Task: estimate the r²SCAN result for Ga2AgMg5 (space group Pbam).
Answer: distance to the convex hull 43 meV per atom, cohesive energy of the solid 2.26 eV atom⁻¹, density of states at the Fermi level 0.34 per eV per atom, bare Sommerfeld coefficient 6.40 mJ/(mol K²) and density 3.96 g/cm3

Task: estimate the r²SCAN result for WTeO6 (space group R-3).
Answer: vib. entropy (50 K) 6.4 J/(mol K), vib. entropy (100 K) 28.0 J/(mol K), vib. entropy (200 K) 84.0 J/(mol K), vib. entropy (298 K) 134.4 J/(mol K), vib. entropy (600 K) 249.6 J/(mol K) and vib. entropy (1000 K) 345.6 J/(mol K)

Task: estimate the r2SCAN+U result for Mn7LaO12 (space group C2/m).
Answer: distance to the convex hull 7 meV per atom, density of states at the Fermi level 0.14 per eV per atom, bare Sommerfeld coefficient 6.4 mJ/(mol K²) and density 5.65 g/cm3

Task: estimate the r²SCAN result for In2Zn3La2 (space group C2/m).
Answer: distance to the convex hull 62 meV per atom, cohesive energy of the solid 2.92 eV atom⁻¹, density of states at the Fermi level 0.50 per eV per atom, bare Sommerfeld coefficient 8.19 mJ/(mol K²) and density 7.01 g/cm3

Experiment gives YBO3 (Cmcm) a volume of 10.89 Å³/atom (diffraction). Experiment gives YBO3 (monoclinic pseudo-vaterite, C2/c) a bulk modulus of 164 GPa (high-pressure powder XRD).
Q: What does r²SCAN give for yttrium borate (YBO3) (space group Cmcm)?
A: The 300 K volume is 11.03 Å³/atom, the mass density at room temperature is 4.45 g/cm3, the static bulk modulus is 173 GPa, the K(T = 0 K) is 168 GPa, the K(T = 300 K) is 166 GPa and the heat capacity C_p at room temperature is 79.5 J/(mol K).

Task: estimate the r2SCAN+rVV10 result for NiNb2Se4S2 (space group C2/m).
Answer: distance to the convex hull 42 meV per atom, cohesive energy of the solid 4.77 eV atom⁻¹, density of states at the Fermi level 0.19 per eV per atom, bare Sommerfeld coefficient 4.05 mJ/(mol K²) and density 5.48 g/cm3

Task: estimate the r2SCAN+U result for SrCo(SeO4)2 (space group R-3).
Answer: constant-volume heat capacity at 50 K 50 J/(mol K), constant-volume heat capacity at 100 K 110 J/(mol K), constant-volume heat capacity at 200 K 182 J/(mol K), constant-volume heat capacity at 298 K 222 J/(mol K), constant-volume heat capacity at 600 K 272 J/(mol K) and constant-volume heat capacity at 1000 K 288 J/(mol K)

Q: What does PBEsol+DMFT give for Cu3NiPt4 (space group P4/mmm)?
A: The Sommerfeld coefficient is 35.712 mJ/(mol K²).

Q: What does PBEsol give for Na3As-type lithium phosphide (Li3P)?
A: The S_298.15 is 80.28 J/(mol K).

Q: What does r2SCAN+rVV10 give for Sn2PbAs2 (space group R-3m)?
A: The distance to the convex hull is 0.0 meV per atom, the cohesive energy of the solid is 3.34 eV atom⁻¹, the density of states at the Fermi level is 0.26 per eV per atom, the bare Sommerfeld coefficient is 3.05 mJ/(mol K²), the density is 7.51 g/cm3 and the formation energy per atom including spin-orbit coupling is -0.082 eV atom⁻¹.

Q: What does r²SCAN give for FeSc2 (space group I4/mmm)?
A: The distance to the convex hull is 110 meV per atom, the cohesive energy of the solid is 4.21 eV atom⁻¹, the density of states at the Fermi level is 0.28 per eV per atom, the bare Sommerfeld coefficient is 2.01 mJ/(mol K²) and the density is 4.34 g/cm3.

Task: estimate the PBEsol+DMFT result for AgCo (space group P4/mmm).
Answer: Sommerfeld coefficient 114.50 mJ/(mol K²)